PbSc2SnO6 (R3, No. 146) / PBEsol / static dielectric constant ε0 23.0
Pt2SnSe6 (C2/m, No. 12) / r2SCAN and r2SCAN+rVV10 / static dielectric constant ε0 15.6
ordered In0.2Ga0.8N (I-4m2, No. 119) / PBEsol (remark: doubtful) / static dielectric constant ε0 11.7
YAg(CO3)2 (C2/c, No. 15) / r2SCAN / static dielectric constant ε0 8.4
PbMg3SSe3 (Pmm2) / r2SCAN / static dielectric constant ε0 8.8
BaGeSe2 (Pmc2_1, No. 26) / r2SCAN and r2SCAN+rVV10 / static dielectric constant ε0 19.0
GaAl3PAs3 (Cm, No. 8), -0.5% biaxial strain in the (010) plane / r2SCAN / static dielectric constant ε0 10.6
Cu2SiS2Te (Imm2, No. 44), at 8 GPa / r2SCAN (remark: doubtful) / static dielectric constant ε0 10.5
layered perovskite LiLaTiO4 / r2SCAN / static dielectric constant ε0 24.7
RbLuYSbO6 (C2, No. 5) / r2SCAN0 / static dielectric constant ε0 10.6
K3O(NO2) (I4cm, No. 108) / r2SCAN / static dielectric constant ε0 10.7
Ba2MoO5 (I4mm, No. 107) / r2SCAN / static dielectric constant ε0 16.0
NiAs-type BaO / r2SCAN+D3(BJ) / static dielectric constant ε0 22.0; vs measured: BaO (Fm-3m): static permittivity 34 (dielectric measurement up to radio frequencies)
Mg6PbO8 (Fm-3m) / PBEsol+D3(BJ) / static dielectric constant ε0 10.6
Ca2ZnSnO5 (Cmc2_1, No. 36) / r2SCAN / static dielectric constant ε0 12.5
Y2SnTe4 (C2/m) / r2SCAN and r2SCAN+rVV10 / static dielectric constant ε0 30.2